Calculations on ordered Sn₀.₂₅Si₀.₂₅Ge₀.₅ (Pmm2, orthorhombic) (under uniaxial strain of -0.8% in the [100] direction) with TPSS yield a volume of 25.6 Å³/atom.
With MS-PBEl, we obtain for RhBiF₆ (R-3, rhombohedral) a volume of 16.5 Å³/atom.
With r2SCAN+rVV10, we obtain for Tl3Au2Br7 (I4/mmm) a volume of 30.8 Å³/atom.
Calculations on AlGaNAs (Pmn2₁, orthorhombic) with GGA-PBEsol yield a volume of 16.1 Å³/atom.
With r2SCAN+rVV10, we obtain for BiY₃O₆ (P2₁, monoclinic) a volume of 15.2 Å³/atom.
Calculations on TaCN₃ (Cmc2₁, orthorhombic) with r2SCAN+rVV10 yield a volume of 10.6 Å³/atom.
Calculations on RhTi₂ (I4/mmm, tetragonal) ((100) biaxial strain, ε = -0.5%) with r2SCAN+D3(BJ)-ATM yield a volume of 15.0 Å³/atom.
With GGA-PBEsol, we obtain for PdPt5Sn2 (I4/mmm) a volume of 16.0 Å³/atom.
With r2SCAN+rVV10, we obtain for Ag₃RbTeSe (C2/m, monoclinic) a volume of 26.4 Å³/atom.
With r2SCAN+U, we obtain for Mn2SiO5 (C2/c) a volume of 11.3 Å³/atom.
With r²SCAN, we obtain for Zn₃Zr₂ (Cmcm, orthorhombic) a volume of 17.8 Å³/atom.
Calculations on Hf₄PbSr₂₃O₃₂ (Cmmm, orthorhombic) with r²SCAN yield a volume of 17.4 Å³/atom.
Calculations on ThOHCl (R-3m, rhombohedral) with r2SCAN+D3(BJ) yield a volume of 16.8 Å³/atom.
Experimentally, Hf2Na5F13 (C2/m) has a volume of 13.40 Å³/atom (293 K, diffraction). With r²SCAN, we obtain for Hf₂Na₅F₁₃ (C2/m, monoclinic) a volume of 13.1 Å³/atom.
Calculations on a substitutionally disordered alloy of Cr₀.₀₆₂Cd₀.₉₃₈Se (P6₃mc, hexagonal) with r2SCAN+rVV10 yield a volume of 28.1 Å³/atom.
Calculations on InB₂As₂Sb (Imm2, orthorhombic) with LDA yield a volume of 18.4 Å³/atom.